Fe2 Ge1 K4 S8 Zn1 (space group P2, monoclinic) was studied in r²SCAN, where its volume equals 26 Å³/atom.
Within r2SCAN+rVV10, Ge1 Sb4 Si1 Zn2 (space group I-4, tetragonal) is found to have a volume of 28 Å³/atom.
Within PET-OMat-S+D3(BJ) (machine-learned potential), wurtzite MgSe (+1% biaxial strain in the (0001) plane) is found to have a volume of 26 Å³/atom.
Within r2SCAN+rVV10, Na2 Pt1 Te2 (space group Immm, orthorhombic) is found to have a volume of 27 Å³/atom.
Within r²SCAN, La1 N2 Ta7 (space group P4/mmm, tetragonal) is found to have a volume of 18 Å³/atom.
Within DFT-LDA, O3-NaScO2 (space group R-3m) is found to have a volume of 11 Å³/atom. Experiment gives NaScO2 (R-3m) a volume of 11.77 Å³/atom (diffraction).
ThCr2Si2-type LaPd$_{2}$As$_{2}$ was studied in PET-OMAD-S (machine-learned potential), where its volume equals 19 Å³/atom.
Na2 O6 Ta3 (space group P-62m, hexagonal) was studied in r2SCAN+rVV10, where its volume equals 12 Å³/atom.
Within r2SCAN+rVV10, IrTe (space group P63/mmc) is found to have a volume of 20 Å³/atom. In the lab, it shows a volume of 18.09 Å³/atom (diffraction).
Eu(OH)$_{2}$·H$_{2}$O (space group Pmc2$_{1}$, orthorhombic) was studied in r²SCAN, where its volume equals 9 Å³/atom.
Nb1 O8 W3 (space group P1, triclinic) was studied in r²SCAN, where its volume equals 11 Å³/atom.
Within GGA-PBEsol, defect chalcopyrite HgGa$_{2}$Te$_{4}$ is found to have a volume of 31 Å³/atom.
Within r²SCAN, Np2Pu3Nb2O12 (space group C2/m) is found to have a volume of 14 Å³/atom.
Within r²SCAN, Bi1 Rh1 Sc1 (space group Pnma, orthorhombic) is found to have a volume of 21 Å³/atom.
Ca7 Ge1 (space group Fm-3m, cubic) was studied in GGA-PBE, where its volume equals 36 Å³/atom.
Al1 Cs2 Na1 P2 (space group Ibam, orthorhombic) was studied in vdW-DF3-opt2, where its volume equals 28 Å³/atom.
Within PET-MAD-S 1.6 (machine-learned potential), Al2BAs3 (space group I-4m2) (-0.5% biaxial strain in the (110) plane) is found to have a volume of 20 Å³/atom.
Within SevenNet-l3i5 (machine-learned potential), F1 H2 Y1 (space group P6/mmm, hexagonal) is found to have a volume of 14 Å³/atom.
Within PET-OMAD-S (machine-learned potential), Se1 Si1 Zr1 (space group P4/nmm, tetragonal) is found to have a volume of 18 Å³/atom. Measurements on it find a volume of 18.30 Å³/atom (diffraction).
CoNiSn2 (space group P4/mmm) was studied in GGA-PBEsol, where its volume equals 15 Å³/atom.
Mg1 O2 V1 (space group R-3m, rhombohedral) was studied in HSE, where its volume equals 10 Å³/atom.
delta-AuSn (space group P63/mmc) (at 2 GPa) was studied in GGA-PBEsol, where its volume equals 22 Å³/atom. Measurements on AuSn (P63/mmc) at ambient pressure find a volume of 22.35 Å³/atom (diffraction).
Within r2SCAN+U, CoMn2F6 (space group P-1) is found to have a volume of 13 Å³/atom.
C (space group Fd-3m) (+0.8% uniaxial strain along [001]) was studied in PET-OMat-S (machine-learned potential), where its volume equals 6 Å³/atom. Experiment gives unstrained C (Fd-3m) a volume of 5.67 Å³/atom (313 K, diffraction).